Reported measurements

TlBr (cubic, Pm-3m, 2 atoms per cell) | lab-measured | unit cell volume 62.95 Å³
CaAl12O19 (magnetoplumbite type, P63/mmc, 64 atoms per cell) | lab-measured | unit cell volume 588.4 Å³
VO2 (rutile, P42/mnm, Z = 2, metallic phase, above transition temperature) | lab-measured | unit cell volume 59.15 Å³
C6H11AuCl3F2P (C2/m, Z = 4, 178 K, diffraction) | lab-measured | unit cell volume 1220 Å³
KNpS2O8 (P-1, 24 atoms per cell, 100 K, diffraction) | lab-measured | unit cell volume 314.2 Å³
Tm2Si2O7 (P-1, Z = 4, diffraction) | lab-measured | unit cell volume 514.8 Å³
Ge (simple tetragonal st12 (Ge-III), P43212, 12 atoms per cell, X-ray diffraction) | lab-measured | unit cell volume 244.8 Å³
InI (Cmcm, Z = 4, diffraction) | lab-measured | unit cell volume 298.8 Å³
Eu2Ir2O7 (Fd-3m, 88 atoms per cell, 295 K, powder XRD) | lab-measured | unit cell volume 1088 Å³
Ba3GaSe4Cl (Pnma, 36 atoms per cell, 153 K, diffraction) | lab-measured | unit cell volume 1092 Å³
C16H18O8Zn (C2, 86 atoms per cell, 296 K, diffraction) | lab-measured | unit cell volume 817.2 Å³
C6H4FeN3O4S (P-1, Z = 2, 200 K, diffraction) | lab-measured | unit cell volume 476.2 Å³
Zn2SnO4 (cubic spinel, Fd-3m, Z = 8, powder, inversion parameter 0.81, XRD Rietveld refinement) | lab-measured | unit cell volume 652.3 Å³
ThS (rock-salt, Fm-3m, 8 atoms per cell) | lab-measured | unit cell volume 183.3 Å³
NdCrO3 (Pm-3m, Z = 1, diffraction) | lab-measured | unit cell volume 58.86 Å³
PdF2 (cubic, distorted fluorite type, Pa-3, 12 atoms per cell) | lab-measured | unit cell volume 150.6 Å³